Calculations on 82.7HfO2-12.6SrO-4.7Al2O3 glass (mol%) with DFT (r2SCAN) (remark: a learned potential made the glass) yield a static dielectric constant ε0 of 17.5.
With DFT (r2SCAN), we obtain for the AlMo(PO4)3(01-12) surface in R-3 a surface energy per unit area of 0.74 J m⁻².
Calculations on B2Al3N3P2 in R3m with DFT (PBEsol) yield a ΔHf of -0.56 eV per atom.
With SCAN+rVV10, we obtain for PtNi2Si4 in R-3m a density of electronic states g(E) within roughly 0.2 eV on either side of the Fermi level of 0.253 states/eV per atom.
With DFT (PBEsol), we obtain for Pd2Be in I4/mmm a modulus of rigidity (G) of 77 GPa and an E of 204 GPa.
With DFT (r2SCAN), we obtain for Hf6Zn5Ga in Immm a reflectance (λ = 450 nm) of 55 %, a reflectance (λ = 550 nm) of 57 %, a reflectance (λ = 633 nm) of 58 % and a reflectance (λ = 650 nm) of 58 %.
With DFT (r2SCAN), we obtain for Ca2TiO4 in Pnma (at 300 K) a frequency ω at which the normalized cumulative κL of 100 nm grains reaches 50% of 91 cm⁻¹ and a frequency ω at which the normalized cumulative κL of 100 nm grains reaches 90% of 199 cm⁻¹.
With LAK, we obtain for PtGe in P63/mmc a density of electronic states g(E) within roughly 0.2 eV on either side of the Fermi level of 0.414 states/eV per atom and a mean Fermi speed of 8.327 10⁵ m/s.
Calculations on Y2Ru in I4/mmm with r2SCAN+rVV10 yield a distance between the nearest yttrium and ruthenium atoms of 2.91 Å.
With DFT (PBEsol), we obtain for MnFePtNi in P4mm (at 6 GPa) (remark: not the ground state) a unit-cell edge length a of 3.012 Å, a c-axis lattice parameter of 5.457 Å, a crystallographic density Dx of 12.22 g cm⁻³, a mean nearest-neighbor separation of 2.493 Å, a minimum distance from Ni to its nearest neighbors of 2.450 Å and a longest Ni bond length in the first coordination shell of 3.012 Å.
With r2SCAN+rVV10, we obtain for RbKAs2P in Fmmm a Bader volume averaged over Rb sites of 28.6 Å³, a Bader volume averaged over K sites of 23.7 Å³, a Bader volume averaged over As sites of 34.7 Å³ and a Bader volume averaged over P sites of 36.2 Å³.
With r2SCAN+rVV10 with HSE06 band edges, we obtain for a substitutional Sb impurity at the Sn site (SbSn) in SnSiSe3 in P21/c (remark: further charges may be stable) a FWHM at 300 K of the luminescence from hole capture by a centre of charge -1 of 0.49 eV.
With HISS, we obtain for HgGa4Bi4Te in R3m (on the lattice of HgGa4Sb4Te) a density of electronic states g(E) within roughly 0.2 eV on either side of the Fermi level of 0.015 states/eV per atom.
With r2SCAN+rVV10, we obtain for niobium oxytribromide in P-421m (at 300 K) a κph ∥ a of 0.44 W/m·K, a lattice contribution to the b-axis thermal conductivity of 0.44 W/m·K and a lattice thermal conductivity along the c axis of 5.5 W/m·K.
With DFT (r2SCAN), we obtain for MgMoN2 in P63/mmc (+1% uniaxial strain along [0001]) a static εr of 15.4.
With r2SCAN+rVV10, we obtain for CaLa2ScSe4 in P2/m a real permittivity ε′ at 633 nm of 0.00 and an imaginary relative permittivity (2nk) at 633 nm of 2.2.
With r2SCAN+U, we obtain for Cu2Pd3O5 in Cccm a modulus of rigidity (G) of 41 GPa and an E of 115 GPa.
Calculations on Cs2KYCl6 in P21/c with r2SCAN+rVV10 yield an energy above the convex hull of 2 meV/atom, an E_coh per atom of 4.02 eV per atom and a crystallographic density Dx of 2.99 g cm⁻³.
Calculations on Dy2Fe3Si5 in P4/mnc with DFT (r2SCAN) yield a 5d-projected local density of states at the Fermi level per eV per dysprosium atom of 0.23, a 3d-projected local density of states at the Fermi level per eV per iron atom of 0.55 and a 3p-projected local density of states at the Fermi level per eV per silicon atom of 0.098.
Calculations on Nb3Ga2N in P4132 with DFT (r2SCAN) yield an Im ε_inter at ħω = 0.5 eV of 94, an Im ε_inter at ħω = 0.75 eV of 69, an Im ε_inter at ħω = 1 eV of 44, an Im ε_inter at ħω = 1.25 eV of 29, an Im ε_inter at ħω = 1.5 eV of 29 and an Im ε_inter at ħω = 2 eV of 25.
Calculations on double perovskite Ba2InSbO6 with r2SCAN + spin-orbit coupling yield a depth of the split-off band below the valence-band maximum of 0.018 eV, a spin splitting of the valence band of 0.00 meV, a k-linear spin-splitting coefficient of the valence band of 0.00 eV Å, a SOC-induced conduction-band spin splitting of 0.00 meV and a k-linear conduction-band spin-splitting coefficient of 0.00 eV Å.
With DD-RSH-CAM, we obtain for a substitutional Mo impurity at the Ga site (MoGa) in monoclinic gallium oxide (site 4i at 0.09 0 0.29) a (3+/2+) CTL above the VBM of 2.53 eV, a (3+/2+) CTL below the CBM of 3.20 eV, a (2+/1+) CTL above the VBM of 3.40 eV, a (2+/1+) CTL below the CBM of 2.32 eV, a (1+/0) CTL above the VBM of 5.36 eV and a (1+/0) CTL below the CBM of 0.37 eV.
With DFT (r2SCAN), we obtain for SrAl2As2O7 in R32 an ε_elec from r2SCAN of 2.94.
Calculations on LaYTl2Te3S in Pm with DFT (r2SCAN) yield a ΔHf of -1.40 eV per atom.
With DFT (r2SCAN), we obtain for a substitutional Lu impurity at the Y site (LuY) in Y2Pt2Bi in P4/mbm (1 in 12) (remark: doubtful) a density of electronic states g(E) within roughly 0.4 eV on either side of the Fermi level of 0.387 states/eV per atom.
With r2SCAN with HSE06 band edges, we obtain for an O vacancy defect (VO) in AgTeO3 in P21/m (site 4f at 0.26 0.06 0.72) a zero-phonon transition energy for electron capture by the q = -1 defect of 1.43 eV, a lattice relaxation energy for electron capture by the -1 charge state of 1.06 eV, a mean phonon energy ħω for electron capture at q = -1 of 46 meV and a classical barrier for nonradiative electron capture in the -1 charge state of 0.03 eV.
Calculations on L10 PdAg in P4/mmm with DFT (r2SCAN) yield a crystallographic density Dx of 11.12 g cm⁻³, an energy relative to competing phases of 16 meV/atom, an E_coh per atom of 3.55 eV per atom and an electronic DOS g(EF) of 0.37 per eV per atom.
Calculations on a neutral O interstitial in VCr2AlB4 in Pmmm (32-atom cell, from the pure elements) with r2SCAN+rVV10 yield a defect formation energy of -1.64 eV.
Calculations on KTa2Te4 in C2/m with r2SCAN+rVV10 yield a plasma energy of 1.66 eV, a square root of the mean-square Fermi velocity of 2.46 ×10⁵ m/s, a resistivity–mean free path product (ρλ) of 49.1 ×10⁻¹⁶ Ω m², a smallest principal plasma frequency of 1.01 eV, an ωp,max of 2.39 eV and a ρλ product along the best axis of 27.9 ×10⁻¹⁶ Ω m².
With HSE06+D3(BJ), we obtain for ZrTi2Se6 in C2/m (+2% biaxial strain in the (001) plane) (remark: doubtful) a theoretical direct band gap of 0.504 eV.
With hybrid DFT (HSE06), we obtain for LiZrPtAl in F-43m a theoretical direct band gap of 2.21 eV and a theoretical SOC-corrected band gap of 1.73 eV.
Calculations on ferroelectric lithium niobate in R3c with DFT (PBEsol) yield a V/N of 10.5 Å³ per atom. When LiNbO3 (R3c) is measured, the volume is 10.63 Å³/atom (293 K, diffraction).